First-principles data

r²SCAN predicts that La2Fe14B (P42/mnm) has an energy of the cheapest swap of two unlike atoms of 2.01 eV. r²SCAN+rVV10 with HSE06 band edges gives SrN₂O₆(111) (Pa3̄) with a SrGa₄O₇(100) (C2/c) overlayer a valence offset (film less substrate) of 0.770 eV and a conduction offset (film less substrate) of -0.637 eV. r²SCAN+rVV10 predicts that Sc₄Bi₃Se (Cmmm) has a states at the Fermi level per eV per atom of its element (Sc 3d) of 0.56, a states at the Fermi level per eV per atom of its element (Bi 6s) of 0.002, a states at the Fermi level per eV per atom of its element (Bi 6p) of 0.076 and a states at the Fermi level per eV per atom of its element (Se 4p) of 0.041. r²SCAN shifted to the HSE06 gap gives KAgSeO₄ (P31c) a refractive index at 589 nm (across c) of 1.70 and a refractive index at 589 nm (along c) of 1.71. r²SCAN predicts that CuV₂S₄ (F4̄3m) has a field gradient Vzz (V) of -1.57 ×10²¹ V/m², a field gradient's asymmetry (V) of 0.00, a quadrupole coupling size (V) of 1.97 MHz and a highest NQR line (V) of 0.423 MHz. r²SCAN with HSE06 band edges predicts that a substitutional Co impurity at the Si site (Co_Si) in zinc-blende GeSi (F4̄3m) has a zero phonon line (electron capture at charge 0) of 0.61 eV, a relaxation energy (electron capture at charge 0) of 0.15 eV, a mean phonon energy (electron capture at charge 0) of 32 meV, a lower bound on the Huang Rhys factor (electron capture at charge 0) of 4.8, a classical barrier to nonradiative capture (electron capture at charge 0) of 0.34 eV and an emission peak if radiative (electron capture at charge 0) of 0.45 eV. r²SCAN gives La₂Ru₃Si (R3̄m) a mean Bader charge (La) of 1.23 e, a mean Bader charge (Ru) of -0.78 e and a mean Bader charge (Si) of -0.10 e. r²SCAN gives ScAl₂ (Cmmm) a volume of 18.0 Å³ per atom. Experimentally, Al (Fm-3m) at ambient pressure has a volume of 16.60 Å³/atom (diffraction). GGA-PBEsol predicts that hcp Al (P63/mmc) (at 5 GPa) has a volume of 15.4 Å³ per atom. r²SCAN+SOC gives V₂Pd₃ (I4/mmm) a magnetic anisotropy constant of 0.21 MJ/m³ and a magnetic anisotropy energy of 0.048 meV per magnetic atom. r²SCAN+rVV10 with HSE06 band edges predicts that a substitutional Co impurity at the Ta site (Co_Ta) in Rb₂CuTaSe₄ (Fddd) (remark: further charges may be stable) has a zero phonon line (hole capture at charge -2) of 2.31 eV, a relaxation energy (hole capture at charge -2) of 0.23 eV, a mean phonon energy (hole capture at charge -2) of 20 meV, a lower bound on the Huang Rhys factor (hole capture at charge -2) of 11.8, a classical barrier to nonradiative capture (hole capture at charge -2) of 4.68 eV and an emission peak if radiative (hole capture at charge -2) of 2.08 eV. r²SCAN gives Sc₂Pt₂Ga₃Sn (Cm) a states at the Fermi level per eV per atom of its element (Sc 3d) of 0.49, a states at the Fermi level per eV per atom of its element (Pt 5d) of 0.12, a states at the Fermi level per eV per atom of its element (Ga 4s) of 0.014, a states at the Fermi level per eV per atom of its element (Ga 4p) of 0.14, a states at the Fermi level per eV per atom of its element (Sn 5s) of 0.013 and a states at the Fermi level per eV per atom of its element (Sn 5p) of 0.18.